Simulation summary

formula & space group & system & functional & remark & result & observed \\
\hline
PbBiTh4N4 & Cmmm & - & r2SCAN+rVV10 & - & density 9.98 g/cc; ΔE vs. competing phases -5 meV/atom; crystal binding energy relative to isolated atoms 6.69 eV/atom; DOS at the Fermi level 0.25 per eV per atom & - \\
sodium hexafluorostannate & P42/mnm & - & r2SCAN meta-GGA & - & theoretical E_g^dir 6.20 eV & - \\
SrSn & Cmcm & - & DFT-LDA & - & V/N 32.4 Å^3/atom & volume 33.92 Å³/atom (diffraction) \\
Cs2PbO2F2 & I4/mmm & - & r2SCAN+rVV10 & - & V/N 19.8 Å^3/atom & - \\
TiAuSn & F-43m & - & a learned potential, on a structure that the potential relaxed and DFT didn't & - & mean atomic volume of the structure optimised with a machine-learned potential and not with DFT 20.70 Å^3/atom; ΔE_f with both energy and relaxation from an ML potential instead of DFT -0.279 eV/atom; MLIP energy above competing phases (MLIP-relaxed structure, no DFT relaxation) 104 meV/atom & - \\
TiVCl2F4 & P1 & - & r2SCAN+U & - & enthalpy of formation -2.77 eV/atom & - \\
Ni2(PO4)F & I41/amd & - & r2SCAN+U & - & maximum altermagnetic spin splitting 0.37 eV; mean altermagnetic band splitting 0.089 eV; energy of the lowest non-altermagnetic order relative to the lowest altermagnetic order 2.9 meV per magnetic atom & - \\
RhPtAg2Cd4 & P4/mmm & - & r2SCAN+rVV10 & - & crystal binding energy relative to isolated atoms 3.15 eV/atom; DOS at the Fermi level 0.264 per eV per atom & - \\
LiLu2In & Fm-3m & - & r2SCAN meta-GGA & - & enthalpy of formation -0.29 eV/atom & - \\
NaZr3N4 & Pm-3m & - & a learned potential, Reuss's bound at 300 K, on a structure that the potential relaxed and DFT didn't & - & Reuss bulk modulus at 300 K from a machine-learning interatomic potential 228.9 GPa & - \\
Rb6Po2S & P-62m & - & the RPA on the volume (on PBEsol's orbitals) & - & RPA equilibrium volume 42.74 Å^3/atom & - \\
Ir3Ge7-type molybdenum antimonide & - & (411) surface & r2SCAN meta-GGA & - & surface energy σ 0.95 J/m2 & - \\
ErNiSb2 & P4/nmm & - & r2SCAN meta-GGA & - & V/N 21.7 Å^3/atom & - \\
K2Ca(CO3)2 & P-3m1 & - & r2SCAN meta-GGA & - & net spin moment 0.00 Bohr magnetons per atom & - \\
Na2AcBiO4 & C2 & - & r2SCAN meta-GGA & - & density 6.98 g/cc; ΔE vs. competing phases 44 meV/atom; crystal binding energy relative to isolated atoms 4.56 eV/atom & - \\
Mn8Co5Pd3 & Pm-3m & - & r2SCAN meta-GGA & the magnetic order is undecided & maximum on-site magnetic moment 3.53 μB; net magnetization 2.03 T; abs(P(E_F)) 36 %; magnetic energy difference ΔE = E_other − E_FM (lowest-energy other order) 1 meV per magnetic atom & - \\